Computed values

Compound, Symmetry, System, observed, Method, Average volume per atom [Å³ per atom]
4Hb-TaS2, P63/mmc, -, TaS2 (Fmm2): volume 35.06 Å³/atom (diffraction), LDA, 17.8
AlGaSSe2, "Cc, no. 9", -, -, PET-MAD-S 1.6 (machine-learned potential), 24.3
In2ZnCl2F2, "C2/m, no. 12", -, -, r2SCAN+rVV10, 20.9
NiCuLa2O5, "P2/c, no. 13", -, -, r2SCAN+U, 13.0
Ba2Rh2Ga, R-3m, -, -, r2SCAN+SOC, 33.0
cadmium monosulfide, "P4/nmm, no. 129", -, CdS (F-43m): volume 24.81 Å³/atom (diffraction), r2SCAN+rVV10, 21.6
GaRhV2, "I4/mmm, no. 139", -, -, r²SCAN, 13.4
PtPd3Ni4, I4/mmm, -, -, EAM (force field), 12.9
ZnNaCsS2, "C2/c, no. 15", "ε_[100] = -1.5%, uniaxial", -, HSE06, 26.6
In4Au2Sr, "Cmmm, no. 65", -, -, r²SCAN, 25.0
NiHfAs2, "P-3m1, no. 164", -, -, r2SCAN+rVV10, 16.6
MoLiOCl2F3, "P-1, no. 2", -, -, rev-vdW-DF2, 17.7
OsMnSi4, "P4/mmm, no. 123", -, -, MACE-MPA-0 (machine-learned potential), 13.9
Ga2AuPdSr, "P4/nmm, no. 129", -, -, r²SCAN, 20.7
KSnH3, P21/m, -, -, r²SCAN, 19.1
full-Heusler ZrCo2Ga, Fm-3m, -1% biaxial strain in the (001) plane, -, PBEsol, 13.2